Calculated properties

compound	symmetry	system	observed	method	remark	result
Cu1 O12 P2 Rb2 V2	P21/c, #14	at a temperature of 300 K	-	r2SCAN	-	cubic anharmonic force as a percentage of the harmonic force at classical thermal displacements 14
baryte (BaSO4)	-	-	-	r2SCAN	-	largest linear electro-optic coefficient 0.00 pm/V; (n³r)_max 0.00 pm/V; highest n³r normalized by the relative permittivity in the field direction 0.00 pm/V
Be1 Cd1 Hg1 Te3	Cm, #8	-	-	MN12-SX	-	electron band mass 0.12 mₑ
Na2BaInF8	P2/m	-	-	HSE06	-	maximum magnitude of the atomic-sphere moment μ(F) 0.48 Bohr magnetons
SrGa2AlGe	Imm2	-	-	r2SCAN	-	ρλ figure of merit along the worst transport axis 37.2 ×10⁻¹⁶ Ω m²
Cu1 P1 Si1 Zr1	P4/nmm, #129	-	-	r2SCAN	-	relative increase in electrical resistivity with temperature at 300 K 0.42 % per K; electrical resistivity at 77 K 1.2 μΩ-cm; electrical resistivity ρ at 300 K of a 8 nm wire oriented along the most favourable of the three axes 50 μΩ-cm; current-weighted average electron MFP ⟨ℓ⟩ at 300 K 21 nm; Drude relaxation time at 300 K 29 fs; electron thermal conductivity ke at 300 K (WF law) 47 W/mK
In2Ga3NAs4	R3m	-	-	revTPSS	doubtful: it includes the strain energy of another functional's geometry	formation energy from the elements -0.1 eV per atom
Ag2 Cu1 In1	I-4m2, #119	-	-	r2SCAN	-	interband ε2 at 3 eV 9.3; interband ε2 at 5 eV 3.8
ordered Cd0.8Zn0.2S	R3m, #160	Cr_Zn	-	HSE06	further charges may be stable	(0/+) charge transition level above the VBM 0.61 eV; (0/+) charge transition level below the CBM 1.58 eV
Nb1 Ni1 Sb1	Pnma, #62	-	-	r2SCAN	-	ρλ figure of merit along the worst transport axis 86.4 ×10⁻¹⁶ Ω m²
Li2SbTe	Amm2	-	-	PBEsol	-	lowest zone-center optical phonon frequency (negative if imaginary) 60.15 cm^-1
Cu1 In1 Se4 Sn1	I-4, #82	(0 0 1) face, top layer a half layer of Sn, then 2 Se	-	r2SCAN+rVV10	-	surface energy averaged over both terminations 0.57 J m-2; mean tensile surface stress averaged over in-plane directions 0.9 N/m
ZrFeBi	F-43m	-	-	PBEsol	-	density 9.91 g/cm³; E_hull (compound itself excluded from the hull) 153 meV atom⁻¹; total density of states (TDOS) at EF 0.80 per eV per atom
Au3 S3 Sb1	R3c, #161	N_S	-	r2SCAN with HSE06 band edges	-	number of unpaired electrons per defect of charge 0 1; number of unpaired electrons per defect of charge -1 0.00
P42/mnm MgF2(100)/P3221 SiO2(01-11) junction	-	-	-	r2SCAN+rVV10 with HSE06 band edges	-	VBO (MgF2 − SiO2) -1.93 eV; CBO (MgF2 − SiO2) -0.163 eV
AgW2O2Br6	Cm	-	-	r2SCAN+U+rVV10	-	net spin moment 0.0 μB per atom
Cl6 Cs2 Th1	Fm-3m, #225	-	Cl6 Cs2 Th1 (P-3m1): volume 33.68 Å³/atom (diffraction)	r2SCAN	-	volume 35 Å3/atom
melt-quenched amorphous Al25Hf12.5O62.5	-	La_Hf, averaged over sites	-	HSE06	this method missed its lab check; a learned potential made the glass	E_vert(0→-1) referenced to the valence band maximum 2.59 eV; Ec − E_vert(0→-1) 3.11 eV
Bi1 Co1 Ti1	F-43m, #216	-	-	r2SCAN	-	largest linear electro-optic coefficient 1.22 pm/V; (n³r)_max 112 pm/V; highest n³r normalized by the relative permittivity in the field direction 3.50 pm/V; refractive index 4.517
Cu2 S4 Si1 Zn1	Pmn21, #31	-	-	r2SCAN	-	optical permittivity ε_opt 6.70; ionic dielectric constant 2.10; refractive index 2.59; birefringence Δn 0.095; sub-gap reflectivity R 0.196; high-frequency polarizability α∞ 22.4 Å³ per formula unit
Cu1 Er1 Ge1	P63mc, #186	-	-	HSE06	4f levels left out	calculated band-gap energy 0.0 eV
Cd1 Pb4 S3 Se2	I4/mmm, #139	-	-	PBEsol	-	volume 26 Å3/atom
Al1 N1 Nb2	P63/mmc, #194	-	-	BEEF-vdW	-	density of states within about 0.2 eV of the Fermi energy 0.283 states/eV per atom
CuH10C10P2O2I	C2	-	-	r2SCAN+rVV10	-	elastic constant C44 3.8 GPa; elastic constant C55 4.6 GPa; elastic constant C66 8.9 GPa; elastic constant C15 -4.9 GPa; elastic constant C25 -1.1 GPa; elastic constant C35 -0.7 GPa
Al1 Co1 Mn2	F-43m, #216	(110)-plane biaxial strain: +1.5%	unstrained Al1 Co1 Mn2 (F-43m): saturation moment per atom 0.5 μB (polycrystal, 5 K, SQUID magnetometry)	r2SCAN	doubtful: the run may have ended in a false, metastable or unconverged electronic or spin state	net spin moment 2.0 μB per atom
Bi13 O20	I23, #197	-	-	r2SCAN	-	NN Bi–O separation 2.07 Å
Au1 Ca1 Sc1 Sn1	F-43m, #216	197Au Mössbauer spectrum	-	r2SCAN	-	Au quadrupole splitting 0.00 mm/s
rhombohedral perovskite LaGaO3	-	Al_Ga, 1 out of 8	undoped LaGaO3 (Pnma): band gap 4.4 eV	DD-RSH-CAM	-	calculated width of the largest electronic gap close to EF 6.968 eV; calculated occupied-unoccupied gap 6.968 eV
Al1 La1 O6 Te1	P-31c, #163	-	-	r2SCAN shifted to the HSE06 gap	-	RI at 589 nm (polarization ⊥ c) 1.86; c-axis refractive index at 589 nm 1.85
Al3 Co2 Rh1	P4/mmm, #123	-	-	r2SCAN	metallic, and in good metals electrons carry most of the heat	B/G 1.53; longitudinal wave speed cL 7.22 km s⁻¹; transverse wave speed cT 4.27 km s⁻¹; Debye-averaged speed of sound 4.73 km s⁻¹; θD 614 K; glass limit of κ_lat 1.7 W/mK
PbSn0.75Zr0.25O3/BaTi0.25Hf0.75O3 heterojunction, strained to BaTi0.25Hf0.75O3 (001)	-	-	-	a dielectric-dependent hybrid + spin-orbit coupling	this method failed a lab check: barrier for electrons	CBO (BaTi0.25Hf0.75O3 − PbSn0.75Zr0.25O3) 0.223 eV
melt-quenched amorphous SnO2-In2O3-Ga2O3 (15.2 mol% In2O3 and 11.4 mol% Ga2O3, balance SnO2)	-	-	-	r2SCAN+rVV10	a learned potential made the glass; this method failed its lab check; its conductivities tend to be low	thermal conductivity (Allen-Feldman, 600 K) 0.907 W/mK